Simulation summary

r2SCAN run on CoGe in Pnma, no. 62 finished: bulk modulus B_0 = 149 GPa
WC run on orthorhombic InAgS2 finished: calculated E_g = 0.64 eV; vs measured: band gap = 2.01 eV (10 K, photoluminescence)
r2SCAN+U run on Cr2SmLaO8 in I-4m2, no. 119 finished: hole effective mass in the ab plane = 4.2 m_0, hole effective mass along the c axis = 4.2 m_0
r2SCAN+U run on GaNiO3 in R3m, no. 160 finished: density ρ = 5.85 g/cm³, ΔE vs. competing phases = 166 meV per atom, DOS(E_F) = 0.28 per eV per atom
r2SCAN run on Zr5O2N5 in C2/m, no. 12 finished: V_zz(O) = -2.62 ×10²¹ V/m², O quadrupolar asymmetry parameter η_Q = 0.40, magnitude of the O quadrupole coupling constant = 1.62 MHz, frequency of the uppermost O NQR line = 0.473 MHz
r2SCAN run on La3Sc in Pm-3m (remark: metallic, and in good metals electrons carry most of the heat) finished: K/G = 1.57, v_l = 3.15 km s⁻¹, speed of sound (transverse waves) = 1.85 km s⁻¹, average speed of sound = 2.05 km s⁻¹, Debye characteristic temperature = 189 K, theoretical minimum κ_L = 0.36 W/m·K
r2SCAN run on Y2BaK7B15O30 in R32, no. 155 finished: mean atomic volume = 14.1 Å3/atom; vs measured: volume = 13.92 Å³/atom (296 K, diffraction)
r2SCAN+rVV10 run on cubic rhodium silicide (110)/tetragonal tin dioxide (110) interface, fit 4 finished: shortest interatomic distance across the interface = 1.69 angstrom, interface dipole potential step ΔV = -1.02 eV